Simulation summary

According to r²SCAN+rVV10, Na2CaHg in P4mm has an E_f of -0.27 eV per atom.
At the r²SCAN+rVV10 level, HBO2 in P212121, #19 shows an E_f of -2.02 eV per atom. In experiments on HBO2 (phase not stated), the formation enthalpy is -794.25 kJ/mol, or -2.058 eV/atom (298.15 K).
At the DFT-r2SCAN level, Nb2CoNiSn2 in P-4m2, #115 shows an E_f of -0.24 eV per atom.
According to DFT-r2SCAN, A-type Pm2O3 has an E_f of -3.69 eV per atom.
At the r²SCAN+rVV10 level, GeOS in Cmc21, #36 shows an E_f of -1.08 eV per atom.
According to DFT (LDA), TiCu in Pmma, #51 has an E_f of -0.09 eV per atom. Measurements on TiCu (P4/nmm) find a formation enthalpy of -19.2 kJ/mol (powder, high-temperature calorimetry).
According to DFT-r2SCAN, Rb2AuRhCl6 in Fm-3m, #225 has an E_f of -1.28 eV per atom.
At the DFT-r2SCAN level, LiBeH3 in P-1, #2 shows an E_f of -0.26 eV per atom.
At the DFT-r2SCAN level, Cs3Tl2Cd2F13 in I4/mmm shows an E_f of -2.45 eV per atom.
At the DFT-r2SCAN level, α-RhBi2 shows an E_f of -0.22 eV per atom.
At the DFT-r2SCAN level, ThRu2Al in Fm-3m, #225 shows an E_f of -0.47 eV per atom.
At the DFT-r2SCAN level, ScRh3H3 in R3m, #160 shows an E_f of -0.48 eV per atom.
At the DFT-PBE level, BaSrLiReO6 in F-43m, #216 shows an E_f of -2.34 eV per atom.
At the r²SCAN+rVV10 level, NaAuZn in Pnma, #62 shows an E_f of -0.26 eV per atom.
At the rev-vdW-DF2 level, SrPtN in P42/mmc shows an E_f of -0.80 eV per atom.
According to rSCAN, SnGe4Se2Te3 in Cm (remark: doubtful: it includes the strain energy of another functional's geometry) has an E_f of -0.10 eV per atom.
At the DFT-r2SCAN level, VMnCo3Sn in P3m1 shows an E_f of -0.15 eV per atom.
At the DFT-PBE level, NiAs-type VP shows an E_f of -0.83 eV per atom. Experimentally, VP (P63/mmc) has a formation enthalpy of -255.2 kJ/mol (298 K, relative to red phosphorus).
According to DFT-PBEsol, Y4IrI5 in C2/m has an E_f of -1.20 eV per atom.
At the DFT-r2SCAN level, Zr2CoSb2 in Pn-3m, #224 shows an E_f of -0.55 eV per atom.
According to r²SCAN+U, Rb3Co2O5 in Ama2, #40 has an E_f of -1.36 eV per atom.
At the DFT-PBE level, Sn2PtS3Se3 in Cm, #8 (remark: doubtful: it includes the strain energy of another functional's geometry) shows an E_f of -0.34 eV per atom.
According to DFT-r2SCAN, WGeSi in P4/nmm, #129 has an E_f of -0.08 eV per atom.
At the DFT-r2SCAN level, Sc2TaMoC4 in P63/mmc, #194 shows an E_f of -0.64 eV per atom.